Simulation summary

| Compound | Space group | System | observed | Theory | Remark | Result |
|---|---|---|---|---|---|---|
| ScHfZnIn | P4mm | - | - | DFT-r2SCAN | - | real relative permittivity (n² − k²) at 633 nm 0.17; ε2 at 633 nm 18 |
| strontium pernitride (SrN2) | I4/mmm | - | bulk modulus 78 GPa (298 K, synchrotron powder XRD in a diamond-anvil cell) | DFT-r2SCAN | - | K0 75 GPa |
| amorphous Ti73Al27 oxide | - | - | - | r2SCAN+rVV10 | a learned potential made the glass | mass density 3.78 g cm⁻³ |
| chalcopyrite silver aluminum ditelluride | - | temperature: 600, bands: hse06, carriers: holes, doping: 19 | - | strained cells' stresses (r2SCAN+rVV10) | - | longitudinal elastic stiffness given to AMSET 73 GPa |
| holmium dititanate pyrochlore | - | - | - | DFT-HSE06 | 4f levels left out | theoretical lowest direct bandgap 4.49 eV |
| CsKPuBr6 | Cc | - | - | r2SCAN+U | - | energy above hull (E_hull) 18 meV atom⁻¹; ρ 4.40 g cm⁻³ |
| ZnInPS | R3m | P vacancy (VP) | - | r2SCAN with HSE06 band edges | further charges may be stable | (+1/0) thermodynamic transition level above the valence band edge 0.88 eV; (+1/0) thermodynamic transition level below the conduction band edge 0.81 eV; (0/−1) thermodynamic transition level above the valence band edge 1.31 eV; (0/−1) thermodynamic transition level below the conduction band edge 0.38 eV |
| LaMg2PtSn | I4mm | - | - | DFT-r2SCAN | - | bare plasma frequency ωpl 4.33 eV; square root of the mean-square Fermi velocity 6.49 ×10⁵ m/s; λ × ρ0 17.9 ×10⁻¹⁶ Ω m²; lowest plasma frequency ωp 4.04 eV; max. plasma freq. 4.86 eV; ρ0λ along the best axis 16.6 ×10⁻¹⁶ Ω m² |
| Hf0.48Si0.25Zr0.17Al0.1O1.95 glass | - | - | - | r2SCAN+rVV10 | a learned potential made the glass; this method failed its lab check; its conductivities tend to be low | AF thermal conductivity at 100 K 0.358 W/mK; AF thermal conductivity at 150 K 0.493 W/mK; AF thermal conductivity at 200 K 0.594 W/mK; AF thermal conductivity at 250 K 0.669 W/mK; AF thermal conductivity at 400 K 0.795 W/mK; AF thermal conductivity at 500 K 0.837 W/mK |
| Rh2IrAl | I4/mmm | - | - | DFT-r2SCAN | - | spectral position of the reflectivity minimum 460 nm; minimum reflectance of the dip 59 % |
| YCuW2O8 | P-1 | Mg substituting for Cu (MgCu) | - | r2SCAN with HSE06 band edges | further charges may be stable | zero-phonon line for hole capture in charge state 0 1.83 eV; relaxation energy for hole capture in charge state 0 0.76 eV; ⟨ħω⟩ (h⁺ capture, initial q = 0) 69 meV; Huang–Rhys factor S (lower bound, hole capture, q = 0) 11.1; classical energy barrier for hole capture by multiphonon emission at charge 0 0.38 eV; free-to-bound emission peak (radiative hole capture, initial q = 0) 1.07 eV |
| NbRuPd2 | P4/mmm | - | - | DFT-r2SCAN | - | spectral position of the reflectivity minimum 430 nm; minimum reflectance of the dip 63 % |
| Ca2AlRuO6 | C2/m | - | - | DFT-HSE06 | - | theoretical lowest direct bandgap 2.54 eV |
| Y5Pd4Cu | P4/mmm | - | - | DFT-r2SCAN | - | Vzz(Cu) 1.29 ×10²¹ V/m²; electric field gradient asymmetry η at the copper nucleus 0.00; magnitude of CQ(Cu) 6.86 MHz; highest NQR transition frequency for Cu 3.43 MHz |
| CoGaAl2 (010) | Cmcm | terminated by Ga over 2 Al | - | DFT-r2SCAN | - | sphere-integrated magnetic moment of the topmost cobalt atoms 0.73 Bohr magnetons |
| Ni4AuS8 | F-43m | neutral Ni-on-S antisite (NiS) (4-fold site), 26-atom supercell | - | DFT-r2SCAN | - | average outward movement of the atoms coordinating the defect site 0.090 Å; max. displacement of host atoms 0.146 Å |
| CoRhPt | I4mm | - | - | DFT-r2SCAN | - | unscreened free-carrier plasma energy ħω_p 6.86 eV; lowest bare plasma energy over all polarisations 5.74 eV; localized surface plasmon resonance quality factor −ε1/ε2 at 633 nm 0.86; solar-weighted absorptance of an optically thick sample 25 %; luminous transmittance of a 10 nm thick film 16 %; energy width ΔE of the hyperbolic window 0.00 eV |
| NbO(AsO4) | Pna2_1 | - | - | DFT-r2SCAN | - | energy above hull (E_hull) 7 meV atom⁻¹; cohesive energy 5.46 eV atom⁻¹; ρ 3.83 g cm⁻³ |
| CeMnO(AsO4) | C2/c | - | - | r2SCAN+U | - | Ce local moment 0.94 Bohr magnetons; Mn local moment 3.89 Bohr magnetons |
| ordered Sr1.5Ca0.5Ge | Ibam | - | - | DFT-r2SCAN | - | energy above hull (E_hull) 68 meV atom⁻¹; cohesive energy 3.16 eV atom⁻¹; ρ 3.63 g cm⁻³ |
| Bi2S6O21 | P-1 | - | - | DFT-r2SCAN | - | optical dielectric constant 2.96; ionic permittivity 10.5; refractive index 1.72; refractive index anisotropy (Δn) 0.065; sub-gap reflectivity R 0.070; electronic polarizability 36.9 Å³ per formula unit |
| YSc2InN4 | P4/mmm | (001) biaxial strain, ε∥ = +2%, ε⊥ = 0 | - | DFT-HSE06 | - | theoretical bandgap 0.93 eV |
| Ni2FeSbO6 | R3 | - | - | DFT-HSE06 | - | theoretical bandgap 3.35 eV |
| ordered GeTe0.8Se0.2 | C2/m | electron carriers | - | HSE06 + SOC | - | 600 K Seebeck coefficient when doped to 1e+19 carriers per cubic centimeter -360 uV/K; 600 K Seebeck coefficient when doped to 1e+20 carriers per cubic centimeter -216 uV/K |